r²SCAN gives tetragonal Ba8Pd5Au (I-4) an energy above hull of 17 meV/atom, a cohesive energy of 3.42 eV/atom, a states at Fermi level of 0.66 per eV per atom, an unenhanced Sommerfeld coefficient of 21.8 mJ/(mol K²), a density of 6.33 g/cm³ and a formation energy with spin-orbit coupling of -0.538 eV/atom.

PET-MAD, harmonic, at constant volume, on a structure that the potential relaxed and DFT didn't predicts that monoclinic Li3O2 (C2/m) has a harmonic heat capacity at 298 K by a learned potential of 86.5 J/(mol K).

PBEsol+DMFT predicts that TaTiPt2 (P4/mmm) has an electronic heat capacity coefficient γ of 13.416 mJ/(mol K²).

r²SCAN gives hexagonal AlZr3N2 (P63/mmc) a vibrational entropy (50 K) of 5.4 J/(mol K), a vibrational entropy (100 K) of 30.0 J/(mol K), a vibrational entropy (200 K) of 85.8 J/(mol K), a vibrational entropy (298 K) of 131.4 J/(mol K), a vibrational entropy (600 K) of 225.6 J/(mol K) and a vibrational entropy (1000 K) of 300.0 J/(mol K).

r2SCAN+rVV10 gives La3YBi5 (P63/mcm) an energy above hull of 38 meV/atom, a cohesive energy of 4.40 eV/atom, a states at Fermi level of 0.37 per eV per atom, an unenhanced Sommerfeld coefficient of 7.74 mJ/(mol K²), a density of 9.13 g/cm³ and a formation energy with spin-orbit coupling of -1.105 eV/atom.

r2SCAN, quasi-harmonic to first order, at constant pressure, with the electrons' part, if any predicts that tetragonal Fe3Co (P4/mmm) has a heat capacity at constant pressure at 300 K by r2SCAN of 92.4 J/(mol K).

r²SCAN gives tetragonal BaAgIn2Pb (I4mm) an energy above hull of 0.0 meV/atom, a cohesive energy of 2.96 eV/atom, a states at Fermi level of 0.26 per eV per atom, an unenhanced Sommerfeld coefficient of 3.05 mJ/(mol K²), a density of 7.70 g/cm³ and a formation energy with spin-orbit coupling of -0.468 eV/atom.

r2SCAN+rVV10 predicts that 4Hc-TaSe2 (P63mc) has an energy above hull of 0.0 meV/atom, a states at Fermi level of 0.45 per eV per atom, an unenhanced Sommerfeld coefficient of 3.18 mJ/(mol K²), a density of 8.41 g/cm³ and a formation energy with spin-orbit coupling of -0.935 eV/atom. As measured, TaSe2 (2H, P63/mmc) has a density of 8.66 g/cm³. As measured, TaSe2 (P63/mmc) has a Sommerfeld coefficient of 4.5 mJ/(mol K²) (with the Fermi surface partly gapped by charge-density waves, from the heat capacity).

r²SCAN predicts that hexagonal Ti3NiRhIrGa3 (P-6) has an energy above hull of 0.0 meV/atom, a cohesive energy of 5.20 eV/atom, a states at Fermi level of 0.19 per eV per atom, an unenhanced Sommerfeld coefficient of 4.05 mJ/(mol K²), a density of 9.00 g/cm³ and a formation energy with spin-orbit coupling of -0.774 eV/atom.

PBEsol+DMFT gives hexagonal MnFe (P-6m2) (56% unlike-species pairs, P-6m2 ordering) an electronic heat capacity coefficient γ of 9.052 mJ/(mol K²).

PET-OMAD-S (machine-learned potential) gives orthorhombic WMoRhPt (Pmmm) a lowest optical phonon at the zone centre (negative if imaginary) of 106.3 cm⁻¹, a mean linear thermal expansion coefficient at 300 K of 8.011 10⁻⁶/K, a mean Grüneisen parameter at 300 K of 2.518, a heat capacity at constant pressure at 300 K of 96.76 J/(mol K) and an entropy at 298.15 K of 136.32 J/(mol K).

r²SCAN gives Ba4Pt3 (I-43d) an energy above hull of 15 meV/atom, a cohesive energy of 4.40 eV/atom, a states at Fermi level of 0.49 per eV per atom, an unenhanced Sommerfeld coefficient of 8.19 mJ/(mol K²), a density of 8.34 g/cm³ and a formation energy with spin-orbit coupling of -0.737 eV/atom.